Calculated properties

1. Sr5Si3 (No. 140), positive charge carriers (holes): r²SCAN + SOC (remark: The undoped crystal's own electrons and holes change the coefficient by 10 μV/K or more up to 10²¹ per cm³ at 300 K, up to 10²¹ at 600 K and up to 10²¹ at 900 K, and the second set's often at heavier doping and lower temperature too. Those values hang on the overlap, and on giving electrons and holes the same relaxation time. r2SCAN can close a real gap. HSE06 gives these bands no gap) thermopower S with 1e+18 carriers/cm³ at 600 K 10 μV/K, thermopower S with 1e+19 carriers/cm³ at 600 K 10 μV/K, thermopower S with 1e+20 carriers/cm³ at 600 K 11 μV/K, thermopower S with 1e+21 carriers/cm³ at 600 K 12 μV/K
2. Ag7Tl (Fm-3m): SevenNet-0 (machine-learned potential) formation energy from the elements 0.1 eV atom⁻¹
3. MgCoRhGa (F-43m): r2SCAN meta-GGA formation energy from the elements -0.4 eV atom⁻¹
4. Bi2PbAgTe4 (No. 10), at 2 GPa: PET-MAD-S 1.6 (machine-learned potential) V/N 31 Å³ per atom
5. K2NiF4-type MnSr2O4: r²SCAN+U average QTAIM atomic volume of Sr 15.8 Å3, average QTAIM atomic volume of Mn 6.5 Å3, average QTAIM atomic volume of O 12.9 Å3
6. InPd4Sc2Y (No. 166): r2SCAN meta-GGA ratio of absorption cross-section to particle volume for a small sphere suspended in water at wavelengths of 400 to 700 nm 26 μm²/μm³, ratio of absorption cross-section to particle volume for a small sphere suspended in water at wavelengths of 700 to 1350 nm 6.9 μm²/μm³
7. Rb2LiAlCl6 (Fm-3m): MACE-MPA-0 (machine-learned potential) formation energy from the elements -1.9 eV atom⁻¹
8. Ga5Pd3Ba2 (No. 72): r2SCAN meta-GGA reflectivity at 450 nm 44 %, reflectivity at 550 nm 59 %, reflectivity at 633 nm 64 %, reflectivity at 650 nm 64 %
9. α-As2Te3, interstitial hydrogen atom: r²SCAN+rVV10 with HSE06 band edges zero-phonon transition energy for electron capture by the q = 0 defect 0.53 eV
10. Zr2Hf2C3O (No. 166): MACE-MPA-0 (machine-learned potential) formation energy from the elements -1.4 eV atom⁻¹
11. Al6As5Sb (No. 156): DFT (PBEsol) lowest zone-center optical phonon frequency (negative if imaginary) 38.82 cm-1
12. Cr2O3 (R-3c): r²SCAN+rVV10 calculated direct band gap 2.63 eV; vs expt.: Cr2O3 (corundum, R-3c): smallest direct gap 3.2 eV (film, 300 K, UV-Vis-IR absorption)
13. Al4Y3LaO12 (No. 155): r2SCAN meta-GGA energy separation ΔE to the next valence band 0.13 eV
14. NS (No. 14), at 1.5 GPa: HSE06+D3 (remark: doubtful: a label or description may not fit the structure that was computed) calculated band gap Eg 3.1 eV
15. AgAuS3 (P21/c): r2SCAN meta-GGA energy separation ΔE to the next valence band 0.00 eV
16. Au4AgCa2Si3 (No. 115): r2SCAN meta-GGA interband contribution to ε2 at 3 eV 9.7, interband contribution to ε2 at 5 eV 5.6
17. SrSc2(SeO3)4 (P-1), Sr on Sc's site, site 1e at 0.5 0.5 0, in the growth that favours it most: r²SCAN with HSE06 band edges (remark: further charges may be stable) defect formation energy of the +1 charge state for EF at the valence band edge 2.26 eV, defect formation energy of the 0 charge state for EF at the valence band edge 2.20 eV, defect formation energy of the -1 charge state for EF at the valence band edge 3.51 eV
18. SnF4 (I41/amd), (112) surface, ending in F over F and Sn: r2SCAN meta-GGA energy of occupied surface states above the valence band maximum 0.14 eV, half the trace of the surface stress tensor (tensile positive) 0.4 N/m
19. In4AsP3 (No. 38): r²SCAN+rVV10 EFG Vzz (As) -1.06 ×10²¹ V/m², (Vxx − Vyy)/Vzz at the As site 0.35, abs(CQ) for As 7.95 MHz, highest-frequency As NQR line 4.06 MHz
20. Ti6Ga2C (P4/mmm): r2SCAN meta-GGA shear modulus 81 GPa, E 203 GPa
21. In(101)/HfO2(100) (polar orthorhombic hafnia type) interface: r²SCAN+rVV10 (remark: this method failed a lab check: a work of adhesion's change between two substrates) work of separation W_sep 0.53 J/m2, work of adhesion (limited to the metal's work of cohesion) 0.53 J/m2, wetting angle 88 deg
22. film of cubic NaCl(100) on cubic Cu3VSe4(100): r²SCAN+rVV10 with HSE06 band edges valence band offset (NaCl relative to Cu3VSe4) -2.94 eV, conduction band offset (NaCl relative to Cu3VSe4) 2.05 eV
23. SnAu8Ag2 (No. 12): r2SCAN meta-GGA 5p orbital population per Sn atom (occupied states) 2.8, Sn 5p-band center vs. EF (occupied states) -4.46 eV
24. Rb2SnSbH (P21/m): r²SCAN+rVV10 CBM effective mass 0.21 m_0